{"formula": "rock-salt BrK", "sg": "#225", "case": "external pressure of 3 GPa", "xc": "DFT-PBE", "heat capacity at constant pressure (300 K) [J/(mol K)]": 49.86, "entropy S at T = 298.15 K [J/(mol K)]": 88.32, "measured": "BrK (B1, Fm-3m) at ambient pressure: standard entropy 96.41 J/(mol K) (298 K); BrK (Fm-3m) at ambient pressure: heat capacity 52.3 J/(mol K) (300 K)"}
{"formula": "ScGaAlN3", "sg": "P3m1", "xc": "DFT-PBEsol", "heat capacity at constant pressure (300 K) [J/(mol K)]": 113.46, "entropy S at T = 298.15 K [J/(mol K)]": 94.62, "n_∞ (orientational average)": 2.829}